Simulation summary

PBE0@PBE gives rhombohedral lead tin iodide (PbSnI6) (space group R3) a calculated band gap of 1.82 eV.
GW (G₀W₀@r2SCAN) predicts that tetragonal CsAlSiS4 (space group I-4) has a calculated band gap of 5.78 eV.
GW (G₀W₀@HSE06) gives cubic potassium iridium thallium hydride (K2IrTlH6) (space group Fm-3m) (start: HSE06) a calculated band gap of 3.61 eV.
HSE06 gives trigonal sodium lithium tantalum oxide (NaLiTa2O6) (space group P-31m) a calculated band gap of 5.73 eV.
PBE+SOC gives HgBiO2 (space group P63/mmc) a calculated band gap of 0.00 eV.
HSE06 predicts that Tl3Bi2O4I3 (space group P4/mmm) has a calculated band gap of 2.09 eV.
PBE0 gives trigonal CdHgSTe (space group P3m1) (biaxially strained by -0.5% in the (0001) plane) (remark: doubtful: the run may have ended in a false, metastable or unconverged electronic or spin state) a calculated band gap of 0.68 eV.
HSE06 gives tetragonal Sr2MnO3F (space group P4/nmm) a calculated band gap of 2.82 eV.
HSE06 gives rhombohedral Li3AlH6 (lithium aluminum hexahydride) (space group R-3) a calculated band gap of 4.70 eV.
HSE06 predicts that tetragonal Na2Ag2Br3Cl (space group P4/mmm) has a calculated band gap of 2.32 eV.
r²SCAN gives cubic V4C3N (space group Pm-3m) a calculated band gap of 0.00 eV.
HSE06 predicts that rhombohedral LaBi2O4Cl (space group R-3m) has a calculated band gap of 4.00 eV. Experimentally, LaBi2O4Cl (P21/c) has a band gap of 2.79 eV (powder, optical absorption edge).
HSE06@PBE predicts that tetragonal GaBP2 (space group P-4m2) (biaxially strained by +3% in the (001) plane) has a calculated band gap of 1.40 eV.
GW (G₀W₀@PBE) gives zinc-blende GaAs (space group F-43m) a calculated band gap of 1.00 eV. In the lab, it shows a band gap of 1.43 eV (sphalerite, at Γ).
BLYP gives monoclinic GeSiN2O (space group Cc) a calculated band gap of 3.90 eV.
HSE06@PBE predicts that alpha-BiB3O6 (space group C2) has a calculated band gap of 5.28 eV. Experiment gives it a band gap of 4.55 eV (single crystal).
rev-vdW-DF2 predicts that triclinic (S6)(NH3) (space group P1) has a calculated band gap of 1.62 eV.
GW (G₀W₀@r2SCAN) predicts that cubic Rb2PbCl6 (rubidium hexachloroplumbate) (space group Fm-3m) (start: r²SCAN) has a calculated band gap of 3.44 eV.
PBEsol0 gives cubic lead magnesium tungstate (lattice fixed to that of Ba2MgWO6) a calculated band gap of 4.50 eV.
r2SCAN+rVV10 predicts that Na2Ru(OH)6 (space group P-1) has a calculated band gap of 0.94 eV.
HSE06 predicts that monoclinic potassium bismuth oxide (KBiO2) (space group C2/c) has a calculated band gap of 2.61 eV.
PW91 gives tetragonal intermetallic LuIn2Al (space group P4/mmm) (lattice fixed to that of LuIn2Ga) a calculated band gap of 0.00 eV.
HSE06 gives SrHg2F4 (space group R-3m) a calculated band gap of 2.34 eV.
PBE predicts that LiSrAuBiAs (space group P4/nmm) has a calculated band gap of 0.00 eV.
PBE gives tetragonal YB2Br (space group I4/mmm) a calculated band gap of 0.00 eV.
PBE predicts that orthorhombic Ge3Si2C3 (space group Amm2) has a calculated band gap of 0.00 eV.
optB86b-vdW predicts that tetragonal K2ZnI2F2 (space group I4/mmm) has a calculated band gap of 2.49 eV.
HSE06 predicts that Ca3TeBr4 (space group P-3m1) has a calculated band gap of 3.41 eV.
HSE06 gives BaLuF5 (space group I4/mcm) a calculated band gap of 8.67 eV.
PBEsol predicts that cubic intermetallic Ce6LuGa (space group Fm-3m) has a calculated band gap of 0.00 eV.
PBE gives rhombohedral Nb9C8S2 (space group R-3m) a calculated band gap of 0.00 eV.
BLYP gives a (10-10) slab of BN (boron nitride) (with a thickness of about 9 Å) a calculated band gap of 3.95 eV.